Task: estimate the r2SCAN result for Cr₃Mg₂MoO₈ [R3̄m].
Answer: min(E_non-FM) − EFM -117 meV per magnetic atom

Task: estimate the r2SCAN, with polar phonons by Feynman's polaron result for O₆TeZn₃ [R3].
Answer: mp* (large electron polaron) 0.336 m_0

Q: What does r2SCAN give for Nd2Ti4O11 [C2/c] (remark: 4f levels left out)?
A: The theoretical electronic band gap is 3.7 eV.

Task: estimate the r2SCAN result for CoFeP₂ [Pmc2₁].
Answer: total magnetic moment per atom 0.2 μB/atom

Q: What does HSE06+D3 give for HHgO₄S [P1̄]?
A: The theoretical electronic band gap is 4.7 eV.

Task: estimate the VASP (PBE-TS) result for ATO-framework SiO₂ at T = 402 K and P = 4 bar (single-component Xe).
Answer: guest diffusion barrier 0.642 RT and log10 KH (KH in mmol/g/bar) 0.792

Task: estimate the r2SCAN result for NaGaSe2 [I-42d].
Answer: density ρ 3.94 g/cc and atomisation energy per atom 3.26 eV per atom

Task: estimate the PBEsol result for monteponite (CdO).
Answer: V/N 13 Å3/atom
Experimentally, it has a volume of 12.94 Å³/atom (diffraction).

Q: What does r2SCAN+U give for FeRuO4 [I41md]?
A: The maximum local moment m_max is 3.89 Bohr magnetons.

Q: What does r2SCAN give for Co₃LiO₄ [Pmn2₁]?
A: The ΔEf is -1.4 eV per atom.

Q: What does r2SCAN give for PbPt₂Y₂ [P4/mbm]?
A: The V/N is 22 Å3/atom.

Q: What does r2SCAN give for hexagonal Li₃Sb?
A: The V/N is 20 Å3/atom.
Measurements on it find a volume of 19.88 Å³/atom (diffraction).